According to HSE06, rhombohedral BiFeO3 in R3c (-2% biaxial strain in the (0001) plane) has a lattice constant a of 5.466 Å, a lattice constant c of 14.14 Å, a density of 8.521 g/cm³, a mean distance to the nearest neighbour of 1.996 Å, a longest distance from O to its first shell of neighbours of 2.485 Å and a strain normal to the (0001) plane of 1.127 %. In experiments on unstrained BiFeO3 (R3c), a = 5.578, c = 13.865 Å (powder XRD) and the density is 8.4 g/cm³. According to HSE06, C4H4ClCuN2S in P-1, #2 has a calculated band gap of 2.16 eV.